First-principles data

Within PET-OMAD-S (machine-learned potential), tetragonal TiH2 (remark: without LO-TO splitting) is found to have a top optical phonon of 1348 cm⁻¹.
FeSbO4 (space group Pnc2) was studied in r2SCAN+U, where its energy of formation equals -1.68 eV per atom.
GaAl2N3 (space group I4/mmm) (+3% uniaxial strain along [100], other dimensions held) was studied in revTPSS, where its computed smallest direct gap equals 2.973 eV. In experiments on GaAl2N3 (alloy, P63mc), the band gap is 4.87 eV (film, optical transmittance and reflectance).
CaHfRh4Si4 (space group P4/mmm) was studied in r2SCAN, where its energy of formation equals -1.00 eV per atom.
Ti5SnC3S (space group R3m) was studied in r2SCAN, where its volume equals 13.0 Å³ per atom.
PuS (space group Fm-3m) was studied in PBE, where its density equals 10.30 g/cm³, its cohesive energy equals 5.01 eV/atom and its states at Fermi level equals 1.63 per eV per atom. Measurements on it find a density of 10.6 g/cm³ (100% theoretical density).
ordered Al0.5Ga0.5P (space group R3m) was studied in r2SCAN, where its volume equals 20.4 Å³ per atom.
hexagonal InGaO3 (space group P63/mmc) (+0.8% uniaxial strain along [0001]) was studied in PBEsol, where its mean transverse strain equals -0.243 %.
Co5Ni3B7 (space group Imm2) was studied in r2SCAN, where its density equals 7.54 g/cm³, its energy above competing phases equals 47 meV/atom, its cohesive energy equals 5.63 eV/atom and its states at Fermi level equals 0.27 per eV per atom.
Within r2SCAN+rVV10, Rb2VI2Br4 (space group Fmmm) is found to have a volume of 33.7 Å³ per atom.
AgIF4 (space group I4/mcm) was studied in r2SCAN+rVV10, where its volume equals 16.1 Å³ per atom.
Within r2SCAN+U, LiMnO(PO4) (space group P-1) is found to have a volume of 9.9 Å³ per atom.
Within PBEsol, C (space group Fd-3m) (+1.6% biaxial strain in the (001) plane) is found to have a mean electron mass of 0.40 electron masses. When unstrained C (diamond, Fd-3m) is measured, the electron mass is 0.386 m_e (single crystal, conductivity, time-resolved cyclotron resonance).
LiCaGa (space group Pnma) was studied in r2SCAN, where its energy of formation equals -0.33 eV per atom.
GdAl (space group Cmcm) was studied in r2SCAN, where its largest atomic moment equals 7.31 μB, its magnetisation equals 0.00 T, its size of the spin polarisation at Fermi level equals 0.0 % and its lead of parallel spins over the best other order equals -27 meV per magnetic atom.
Within BLYP, a (100) slab of MnCoSi (space group Pnma) (11.2 Å film) is found to have a computed band gap of 0.00 eV.